First-principles data

- tetragonal BaNiPb3 (space group I4mm): vdW-DF-C09 cell volume per atom 27.5 Å³ per atom
- orthorhombic FrK3Cl4 (space group Cmmm): r2SCAN+SOC cell volume per atom 34.9 Å³ per atom
- rhombohedral Be2SiO4 (space group R-3): PBE0 cell volume per atom 8.8 Å³ per atom; vs lab value: volume 8.82 Å³/atom (diffraction)
- orthorhombic BaAlCuS3 (space group Cmcm): PBEsol cell volume per atom 19.5 Å³ per atom
- orthorhombic YRhC2 (space group Amm2), +2% [010] uniaxial strain: PET-MAD-S 1.6 (machine-learned potential) cell volume per atom 13.4 Å³ per atom
- tetragonal HfRuRhGe (space group I-4m2): r2SCAN cell volume per atom 15.2 Å³ per atom
- monoclinic MoPt2Ni2 (space group C2/m): HSE06 cell volume per atom 13.2 Å³ per atom
- Sn2Ge3S2Te3 (space group Cm): BEEF-vdW (remark: doubtful: it relaxed to a cell whose proportions differ from the given one's by over 8%) cell volume per atom 29.2 Å³ per atom
- trigonal HfZrSnSe6 (space group P3m1): MACE-MPA-0 (machine-learned potential) (remark: doubtful: it relaxed to a cell whose proportions differ from the given one's by over 8%) cell volume per atom 25.6 Å³ per atom
- ZnAl2O4 spinel (space group Fd-3m): HSEsol cell volume per atom 9.2 Å³ per atom; vs lab value: volume 9.44 Å³/atom (diffraction)
- orthorhombic IrCo5Al2 (space group Amm2): MACE-MPA-0 (machine-learned potential) cell volume per atom 12.1 Å³ per atom
- monoclinic In2CdTe2 (space group P21/m): PET-OMat-S (machine-learned potential) cell volume per atom 31.9 Å³ per atom